Values from experiment

Cs3Cr2I9 (form I, P63/mmc, 28 atoms per cell, neutron powder diffraction) by measurement -> conventional cell volume 1130 Å³
WB (Bg, I41/amd, Z = 8) by measurement -> conventional cell volume 166 Å³
ZrBr3 (β-TiCl3 type, P63/mcm, 8 atoms per cell, X-ray diffraction) by measurement -> conventional cell volume 249 Å³
Ir (Fm-3m, 4 atoms per cell) by measurement -> conventional cell volume 56 Å³
NdBiS2O (P4/nmm, Z = 2, powder) by measurement -> conventional cell volume 215 Å³
BaNiO3 (hexagonal, P63/mmc, Z = 2, powder X-ray diffraction) by measurement -> conventional cell volume 132 Å³
PtSn (NiAs type, P63/mmc, Z = 2) by measurement -> conventional cell volume 79 Å³
BiSe (P-3m1, Z = 6) by measurement -> conventional cell volume 341 Å³
In2TeO6 (hexagonal, P321, Z = 3) by measurement -> conventional cell volume 328 Å³
SrLiC3N3O3 (C2/c, Z = 8, 293 K, diffraction) by measurement -> conventional cell volume 962 Å³
H4PbC3BrN3O3 (Pna21, 60 atoms per cell, 298 K, diffraction) by measurement -> conventional cell volume 766 Å³
C (diamond, Fd-3m, 8 atoms per cell, natural diamond) by measurement -> conventional cell volume 46 Å³